[measured] BaCl2O8 (Fddd, Z = 8, 298 K, diffraction): cell volume V = 1218 Å³, or 13.84 Å³ per atom
[measured] BaNb3O6 (R3m, hexagonal axes, Z = 3, diffraction): cell volume V = 395.6 Å³, or 13.19 Å³ per atom
[measured] Hf5Sn3 (P63/mcm, 16 atoms per cell, X-ray powder diffraction): cell volume V = 342.4 Å³, or 21.40 Å³ per atom
[measured] Th2C3 (body-centred cubic, I-43d, Z = 8, synthesised at high pressure): cell volume V = 625.6 Å³, or 15.64 Å³ per atom
[measured] TlHg (Pm-3m, 2 atoms per cell, diffraction): cell volume V = 51.27 Å³, or 25.64 Å³ per atom
[measured] CaO (fcc, Fm-3m, 8 atoms per cell, 298 K): cell volume V = 111.3 Å³, or 13.91 Å³ per atom
[measured] BaZnAsF (P4/nmm, Z = 2, powder XRD): cell volume V = 171.2 Å³, or 21.40 Å³ per atom
[measured] GdRh (CsCl type, Pm-3m, 2 atoms per cell): cell volume V = 40.71 Å³, or 20.35 Å³ per atom
[measured] RhSi (B20, P213, Z = 4): cell volume V = 103.2 Å³, or 12.90 Å³ per atom
[measured] CeBe13 (Fm-3c, 112 atoms per cell, 100 K, diffraction): cell volume V = 1117 Å³, or 9.97 Å³ per atom
[measured] Y2GeO5 (C2/c, 64 atoms per cell, 300 K, diffraction): cell volume V = 901.7 Å³, or 14.09 Å³ per atom
[measured] Ho2Sn2O7 (Fd-3m, 88 atoms per cell, powder, X-ray diffraction): cell volume V = 1115 Å³, or 12.67 Å³ per atom
[measured] Ca2NiN2 (I4/mmm, Z = 2, 297 K, diffraction): cell volume V = 155.6 Å³, or 15.56 Å³ per atom
[measured] CeI3O9 (P21/c, 52 atoms per cell, 290 K, diffraction): cell volume V = 813.1 Å³, or 15.64 Å³ per atom
[measured] CaVBiO5 (Pbca, 64 atoms per cell, diffraction): cell volume V = 946.2 Å³, or 14.78 Å³ per atom
[measured] PbTe (Fm-3m, 8 atoms per cell, single crystal, single-crystal X-ray diffraction): cell volume V = 268.3 Å³, or 33.54 Å³ per atom